Computed values

Formula & Symmetry & System & Theory & Result & observed \\
\hline
SrPd$_{2}$SbAs & I4/mmm, No. 139 & 121Sb Mössbauer spectroscopy & r2SCAN meta-GGA & Sb isomer shift δ (vs. InSb) 1.37 mm/s; Sb quadrupole coupling constant -4.94 mm/s; electric field gradient (EFG) V$_{zz}$ at antimony nuclei 11.3 ×10²¹ V/m²; asymmetry parameter of the electric field gradient at Sb 0.00 & - \\
Rb$_{2}$MnPdBr$_{6}$ & Fm$\bar{3}$m, No. 225 & - & r²SCAN+U+rVV10 & highest ν$_{NQR}$(Br) 125 MHz & - \\
Ba$_{2}$Cu$_{3}$RhF$_{12}$ & R$\bar{3}$m, No. 166 & - & r2SCAN meta-GGA & net spin moment 0.11 μB per atom & - \\
δ-AuSn & - & ε$_{biax}$ = -1.2% in the (0001) plane & DFT (PBEsol) & V/N 22.2 Å³ per atom & unstrained AuSn (P63/mmc): volume = 22.35 Å³/atom (diffraction) \\